Compound	Symmetry	System	experimental value	Functional	Remark	Result
cubic Nd3Te4	I-43d	-	-	r2SCAN+rVV10	-	elastic stiffness constant C11 92.5 GPa
hexagonal Na3Sr3Bi2P	P-62m	-	-	r2SCAN+rVV10	-	EFG Vzz (P) 0.094 ×10²¹ V/m²; P-site field-gradient asymmetry parameter 0.00
Sr2CeTcO6	P21/c	-	-	r2SCAN	-	O 2p orbital occupancy per atom 4.9; occupied O 2p band centre relative to the VBM -3.42 eV
triclinic C16H22O14P4Pr2	P-1	-	-	r2SCAN+rVV10 shifted to the HSE06 gap	4f levels left out	direct absorption onset at α = 1 μm⁻¹ 4.98 eV; calculated absorption onset relative to the band gap 0.28 eV; direct absorption onset at α = 10 μm⁻¹ 5.03 eV; α at 589 nm (direct transitions only) 0.00 per μm; η_max of an ideal 0.5 μm thick solar cell (direct transitions only) 0.0 %
hexagonal Y3IrPt2In3	P-62m	-	-	r2SCAN	metallic, and in good metals electrons carry most of the heat	K/μ 3.44; longitudinal acoustic velocity 3.90 km s⁻¹; transverse elastic wave velocity vt 1.79 km s⁻¹; average sound velocity 2.01 km s⁻¹; Debye characteristic temperature 215 K; amorphous limit of the lattice thermal conductivity 0.54 W/(m·K)
trigonal LaEuPd2As2	P-3m1	-	-	r2SCAN	-	ρλ along the worst axis 337 ×10⁻¹⁶ Ω m²
orthorhombic GaAl3Sb3As	Pmm2	-	-	r2SCAN	-	directional harmonic mean hole mass ⟨1/mh*⟩⁻¹ 0.178 mₑ; highest zone-center phonon frequency of the computed cell 347.3 1/cm; energy relative to the composition-weighted average of GaAl3As4 and GaAl3Sb4 in their Pmm2 forms 30.08 meV/atom
cubic PtGe2	Fm-3m	-	PtGe2 (Pnnm): band gap 0 eV (metallic, no gap)	HSE03	-	calculated bandgap energy 0.00 eV
Ni12GeSb3	P4/mmm	-	-	r2SCAN	-	reflectance at 450 nm 48 %; reflectance at 550 nm 60 %; reflectance at 633 nm 66 %; reflectance at 650 nm 67 %
monoclinic Au2In2Se3S	C2	-	-	r2SCAN+rVV10	-	magnitude of CQ(S) 9.21 MHz; highest ν_NQR(S) 4.77 MHz
triclinic MnTaO3F	P-1	-	-	r2SCAN+U	-	bulk elastic modulus 122 GPa
Ba3SrSb2O9	P63/m	-	-	r2SCAN+U, at the ground state's structure	-	estimated EC − E_5d(Ce³⁺) -0.38 eV
Ba2CrO4	P21/c	(001) surface, ending in Ba over O, pattern: 2 of 2 that end so	-	r2SCAN+U	-	height of occupied surface states above the valence-band maximum (VBM) 0.12 eV; scalar surface stress ½ Tr f (positive if tensile) 0.5 N/m
tetragonal V3Mo2	I4/mmm	-	-	HSE12+SOC	-	calculated bandgap energy 0.00 eV
orthorhombic BaCaMg	Imma	-	-	r2SCAN	-	cell volume per atom 43.0 A^3/atom
MgF2	Pbcn	-	MgF2 (P42/mnm): band gap 12.0 eV	GW (G0W0 from r2SCAN)	-	calculated bandgap energy 12.79 eV
InSb2Te4	R-3m	-	-	G0W0 from r2SCAN	-	reduction in band dispersion at EF by G₀W₀ corrections to r²SCAN -3 %; occupied quasiparticle bandwidth from one-shot GW on r2SCAN 6.18 eV; quasiparticle renormalization factor Z at EF from G₀W₀ on top of r²SCAN 0.728
monoclinic KLiBiCl5	C2/c	-	-	r2SCAN+rVV10	-	enthalpy of formation -1.72 eV per atom
W	-	isolated La impurity	-	r2SCAN	it replaces W	enthalpy of dissolution of the solute from its elemental form 4.55 eV; solution energy referenced to the solute chemical potential at saturation 4.55 eV; solute-induced volume change 7.5 Å³ per solute atom; strongest solute–vacancy binding energy among neighboring sites 1.87 eV
amorphous SiO2/largely crystalline HfO2 with an oxide layer of 75% Ti and 25% Hg	-	-	-	r2SCAN	a learned potential made the glass	Vth shift -0.390 V; Δt (thickness added to the stack) 2.483 Å; energy per cation relative to the crystalline oxide 0.079 eV
tetragonal La2Pd4AgP3	P-4m2	-	-	r2SCAN	-	La 5d orbital occupancy per atom 2.1; mean energy of the filled lanthanum 5d states measured from the Fermi level -2.83 eV; La 4f orbital occupancy per atom 0.2; mean energy of the filled lanthanum 4f states measured from the Fermi level -2.16 eV; Pd 4d orbital occupancy per atom 9.2; mean energy of the filled palladium 4d states measured from the Fermi level -3.51 eV
trigonal TaCr3Ga2C2	P3m1	-	-	r2SCAN	-	reflectance dip wavelength 690 nm; dip reflectance 47 %
hexagonal YZnSn	P6_3/mmc	-	-	r2SCAN	-	Im ε_inter at ħω = 0.5 eV 3.0; Im ε_inter at ħω = 0.75 eV 9.5; Im ε_inter at ħω = 1 eV 18; Im ε_inter at ħω = 1.25 eV 24; Im ε_inter at ħω = 1.5 eV 27; Im ε_inter at ħω = 2 eV 26
rhombohedral MgHgTe2	R3m	-	-	r2SCAN, without spin-orbit coupling, over all directions	-	average electron effective mass 0.08 mₑ
hexagonal KAmO2(CO3)	P6_3/mmc	-	-	HSE06	-	calculated bandgap energy 2.40 eV
Ag3Au3Zn10	P-62m	-	-	r2SCAN	-	reflectance at 450 nm 77 %; reflectance at 550 nm 79 %; reflectance at 633 nm 81 %; reflectance at 650 nm 81 %
C36 HfFe2	-	-	HfFe2 (Fd-3m): net moment 1.12 μB/atom (at 4.2 K)	r2SCAN	-	saturation magnetization 0.99 T; spin polarisation P(EF) 3 %
hexagonal PrBr3	P6_3/m	mobile electrons	-	r2SCAN + SOC	-	(S²σ/τ)_max at T = 300 K subject to abs(S) ≥ 100 μV/K 4.6 ×10¹⁰ W/(m K² s)
rhombohedral KPaN2	R-3m	-	-	r2SCAN + SOC	-	valence-band spin splitting 0.00 meV; linear spin-splitting coefficient for holes 0.00 eV Å; conduction-band spin splitting Δc 0.00 meV; spin-splitting parameter α of the conduction band 0.00 eV Å
monoclinic V2(SO4)3	C2/c	-	-	r2SCAN+U	-	F_vib including zero-point energy at 50 K 97 meV/atom; F_vib including zero-point energy at 100 K 96 meV/atom; F_vib including zero-point energy at 200 K 88 meV/atom; F_vib including zero-point energy at 298 K 75 meV/atom; F_vib including zero-point energy at 600 K 4 meV/atom; F_vib including zero-point energy at 1000 K -140 meV/atom
orthorhombic SiO2	Ibam	-	SiO2 (P3221): volume 13.03 Å³/atom (diffraction)	MACE-MPA-0 (machine-learned potential)	-	cell volume per atom 13.8 A^3/atom
ZrV2N	P4/nmm	-	-	HSE06	-	density of electronic states g(E) within roughly 0.2 eV on either side of the Fermi level 0.680 states/eV per atom